hexagonal La2O2S (P-3m1), +0.8% biaxial strain in the (0001) plane / HSE06@PBE / computed min. direct gap: 4.826 eV
Al9BaFe2 (P6/mmm), Cr at the Fe position (Cr_Fe), 1 in 4 / PBE / DOS near EF (about ±0.4 eV): 0.521 states/eV per atom / spin polarisation in the vicinity of the Fermi level: -19.44 % / net magnetic moment of the simulation cell (spin only): 3.213 μ_B / maximum atom-resolved spin moment: 1.617 μ_B
perovskite CaHfO3 / HSE06 / magnetic moment per atom: 0.00 μB/atom
niningerite (MgS) / HSE06 / computed minimum direct band gap: 4.89 eV
HgLi3 (Fm-3m) / PBE / average volume per atom: 17.5 Å³ per atom [measured: volume = 17.65 Å³/atom (diffraction)]
YPd2In (Fm-3m) / PET-OMAD-S (machine-learned potential) / arithmetic mean of the Voigt and Reuss shear moduli: 30.97 GPa / Young's modulus (Voigt–Reuss–Hill average): 85.02 GPa / elastic modulus C11: 140.1 GPa / elastic modulus C12: 96.65 GPa / elastic modulus C44: 39.28 GPa / Poisson's ratio (Hill): 0.372
MnO6Sb2 (P42/mnm) / r2SCAN / magnetic moment per atom: 0.00 μB/atom [measured: MnO6Sb2 (trigonal chiral layered, P321): saturation moment per atom = 0.5444 μB (powder, in a saturating field, 2.4 K, pulsed-field magnetisation)]
CsCr2NS2 (Pmm2) / PBE / computed E_gap: 0.30 eV
As2Au3Rb2Tl (R-3m) / r²SCAN+rVV10 / average volume per atom: 28.1 Å³ per atom
O2Te (Fdd2) / r²SCAN+rVV10 / calculated density: 5.74 g/cm³ / E_hull (compound itself excluded from the hull): 21 meV atom⁻¹ / cohesive energy Ec: 3.83 eV/atom [measured: O2Te (P41212): cohesive energy = 241.8 kcal/mol; O2Te (paratellurite, P41212): density = 6 g/cm³ (293 K)]
O7STe2 (Pmn21) / HSE06 / computed minimum direct band gap: 4.40 eV
Cl3Na (R-3m) / r²SCAN+rVV10 / calculated density: 1.94 g/cm³ / cohesive energy Ec: 2.37 eV/atom
Ge4Mg3O12Pd (P1), (010) facet / r2SCAN / surface energy per unit area: 1.39 J/m2
Li2PRb (Pmmn) / r2SCAN / computed minimum direct band gap: 1.25 eV
BiMnNa (P63mc) / r²SCAN+rVV10 / magnetic moment per atom: 0.00 μB/atom
Al4Ba3O9 (C2), temperature: 1200 / PET-MAD, by classical dynamics at 300 K / αL(300 K) from MD with a universal MLIP: 8.9 10⁻⁶/K
LiPa3S8 (Amm2) / r²SCAN, of the electrons alone, at long wavelengths / Δn: 0.081 / refractive index (RI): 3.040
Cs2O3Sn (Cmcm) / r2SCAN / calculated density: 5.60 g/cm³ / E_hull (compound itself excluded from the hull): -51 meV atom⁻¹ / cohesive energy Ec: 3.94 eV/atom
AlIn3Sb4 at a strain of −1% / HSE with spin-orbit coupling, exact exchange interpolated by composition / lower of the Γ–X and Γ–L valley separations: 0.314 eV
B3 AlP, -3% biaxial strain in the (001) plane / PBE / ΔE vs. the undeformed cell: 15.82 meV atom⁻¹ / average in-plane stress (tensile positive): -4.177 GPa
CuHgISe (P212121) / HSE06+D3 / magnetic moment per atom: 0.00 μB/atom
Cs2GaO6Re (P-1) / r2SCAN / ΔHf: -1.98 eV/atom
MgH2 (Fm-3m) / r2SCAN / calculated density: 1.65 g/cm³ / E_hull (compound itself excluded from the hull): 112 meV atom⁻¹ / cohesive energy Ec: 2.28 eV/atom / Fermi-level density of states: 0.06 per eV per atom [measured: MgH2 (P42/mnm): cohesive energy = 658.3 kJ/mol, or 2.274 eV per atom (298 K); MgH2 (tetragonal, P42/mnm): density = 1.45 g/cm³ (298 K)]
RhSiU (Pnma) / r2SCAN / magnetic moment per atom: 0.00 μB/atom [measured: saturation moment per atom = 0.1903 μB (single crystal, 2 K, SQUID magnetometry)]